First-principles data

| Compound | Symmetry | Functional | Result | experimental value |
|---|---|---|---|---|
| PbMo(BO₃)₂ | R3̄ | r2SCAN+U shifted to the HSE06 gap | refractive index at 589 nm (E ⊥ c) 2.20; refractive index nc at 589 nm 2.11 | - |
| delafossite CuCoO₂ | R3̄m | r2SCAN+U shifted to the HSE06 gap | refractive index at 589 nm (E ⊥ c) 3.06; refractive index nc at 589 nm 2.82 | - |
| C23H28N2O5 | C2 | r2SCAN+rVV10 shifted to the HSE06 gap | 589 nm refractive index along an indicatrix axis inclined at 59° to a 1.63; refractive index n along [010] at λ = 589 nm 1.68; principal refractive index at 589 nm (axis inclined 23° to c) 1.76 | - |
| bismuth dioxide (BiO₂) | Pmc2₁ | r2SCAN shifted to the HSE06 gap | refractive index for 589 nm light polarised parallel to the a-axis 2.63; refractive index n along [010] at λ = 589 nm 2.84; refractive index nc at 589 nm 3.04 | - |
| AuRu(SO₄)₂ | P1̄ | r2SCAN shifted to the HSE06 gap | RI at 589 nm (vibration direction 38° from b) 1.83; principal refractive index at 589 nm (axis inclined 30° to c) 1.93; 589 nm refractive index along an indicatrix axis inclined at 51° to a 2.05 | - |
| Tl₂CdBr₈ | C2/m | r2SCAN+rVV10 shifted to the HSE06 gap | refractive index n along [010] at λ = 589 nm 2.17; RI (λ = 589 nm, ⊥ ab plane) 2.25; refractive index for 589 nm light polarised parallel to the a-axis 2.33 | - |
| Li₂YNpTe₄ | P2/m | r2SCAN+rVV10 shifted to the HSE06 gap | refractive index at 589 nm for light polarized almost perpendicular to the bc plane 2.94; refractive index n along [010] at λ = 589 nm 3.17; principal refractive index at 589 nm (axis inclined 5° to c) 3.29 | - |
| Li3DySe3 | R-3 | r2SCAN shifted to the HSE06 gap | refractive index at 589 nm (E ⊥ c) 2.35; refractive index nc at 589 nm 2.37 | - |
| Ag₂PbSnCl₆ | R3 | r2SCAN+rVV10 shifted to the HSE06 gap | refractive index at 589 nm (E ⊥ c) 2.13; refractive index nc at 589 nm 2.06 | - |
| NaAcTe₂O₈ | I4̄ | r2SCAN shifted to the HSE06 gap | refractive index at 589 nm (E ⊥ c) 1.89; refractive index nc at 589 nm 1.87 | - |
| BaHgF₆ | R3̄m | r2SCAN shifted to the HSE06 gap | refractive index at 589 nm (E ⊥ c) 2.34; refractive index nc at 589 nm 2.97 | - |
| Ra₃MnO₅ | I4/mcm | r2SCAN+U shifted to the HSE06 gap | refractive index at 589 nm (E ⊥ c) 2.05; refractive index nc at 589 nm 2.12 | - |
| Na₂MnIr₂S₆ | C2/m | r2SCAN shifted to the HSE06 gap | refractive index (589 nm, nearly ⊥ ab plane) 2.60; refractive index n along [010] at λ = 589 nm 3.84; 589 nm refractive index along an indicatrix axis inclined at 6° to a 3.84 | - |
| 3R-molybdenum disulfide | - | r2SCAN+rVV10 shifted to the HSE06 gap | refractive index at 589 nm (E ⊥ c) 5.09; refractive index nc at 589 nm 3.15 | refractive index = 4.6 (3-layer polytype, at 760 nm, in the basal plane, s-SNOM imaging of waveguide modes), refractive index = 4.12 (3-layer polytype, at 1520 nm, in the basal plane, s-SNOM imaging of waveguide modes) |
| C₁₉H₁₅N₃ | P1̄ | r2SCAN+rVV10 shifted to the HSE06 gap | principal refractive index at 589 nm approximately along b* 1.71; 589 nm refractive index along an indicatrix axis inclined at 39° to a 1.88; principal refractive index at 589 nm (axis inclined 31° to c) 2.11 | - |
| Sr₅Ge₂N₆ | C2/c | r2SCAN shifted to the HSE06 gap | principal refractive index at 589 nm (axis inclined 4° to c) 2.32; refractive index at 589 nm for light polarized almost perpendicular to the bc plane 2.36; refractive index n along [010] at λ = 589 nm 2.38 | - |
| Fr₂EuCl₄ | I4/mmm | r2SCAN+rVV10 shifted to the HSE06 gap | refractive index at 589 nm (E ⊥ c) 1.67; refractive index nc at 589 nm 1.65 | - |
| Na₃Ti₂O₂(PO₄)₂F | Fmm2 | r2SCAN shifted to the HSE06 gap | refractive index for 589 nm light polarised parallel to the a-axis 1.69; refractive index n along [010] at λ = 589 nm 1.80; refractive index nc at 589 nm 1.69 | - |
| Cs₂UIBr₅ | I4mm | r2SCAN+U shifted to the HSE06 gap | refractive index at 589 nm (E ⊥ c) 1.82; refractive index nc at 589 nm 1.85 | - |
| SrYPuO₆ | P3̄1c | r2SCAN shifted to the HSE06 gap | refractive index at 589 nm (E ⊥ c) 2.21; refractive index nc at 589 nm 2.03 | - |
| YCrWO₆ | P3̄1c | r2SCAN+U shifted to the HSE06 gap | refractive index at 589 nm (E ⊥ c) 2.22; refractive index nc at 589 nm 2.12 | - |
| Ba₅SnBi₂ | Pnma | r2SCAN+rVV10 shifted to the HSE06 gap | refractive index for 589 nm light polarised parallel to the a-axis 3.45; refractive index n along [010] at λ = 589 nm 3.23; refractive index nc at 589 nm 2.83 | - |
| ZnGa₄As₄S | R3m | r2SCAN shifted to the HSE06 gap | refractive index at 589 nm (E ⊥ c) 3.48; refractive index nc at 589 nm 3.47 | - |
| NaPuWO₄(SO₄) | I4̄ | r2SCAN shifted to the HSE06 gap | refractive index at 589 nm (E ⊥ c) 1.85; refractive index nc at 589 nm 1.87 | - |